Laboratory data

formula, source, conventional cell volume [Å³]
"LiO2 (Fm-3m, 12 atoms per cell, diffraction)", lab-measured, 103
"RbFeO2 (Pbca, Z = 16, 300 K, neutron powder diffraction)", lab-measured, 1080
"(NH4)2(VO)(P2O7) (P4bm, Z = 2)", lab-measured, 398
"Zr(WO4)2 (P213, 44 atoms per cell, 302 K, diffraction)", lab-measured, 767
"Ba3(VO4)2 (R-3m, hexagonal axes, Z = 3, powder X-ray diffraction)", lab-measured, 618
"LaMnO3 (R-3c, hexagonal axes, 30 atoms per cell, powder XRD)", lab-measured, 353
"Mn2ScTaO6 (R3, hexagonal axes, Z = 3, synchrotron powder X-ray diffraction at room temperature)", lab-measured, 348
"YNb6Sn6 (P6/mmm, Z = 1, 293 K, diffraction)", lab-measured, 272
"MgFe6Ge6 (P6/mmm, 13 atoms per cell, diffraction)", lab-measured, 179
"KNbO3 (E2_1 (perovskite type), Pm-3m, Z = 1)", lab-measured, 65
"Cu2H12C5Br3N (P-1, Z = 2, 173 K, diffraction)", lab-measured, 540
"Sm3Sb4Pt7 (C2/m, 28 atoms per cell, diffraction)", lab-measured, 563
"CaMn2Ge2 (I4/mmm, 10 atoms per cell, diffraction)", lab-measured, 189
"Mn3B7ClO13 (Pca21, 96 atoms per cell, diffraction)", lab-measured, 927
"OsS2 (erlichmanite, Pa-3, Z = 4, approximate value)", lab-measured, 178
"CaMnO3 (orthorhombic perovskite, Pnma, 20 atoms per cell, powder, Pnma setting, X-ray diffraction refinement)", lab-measured, 208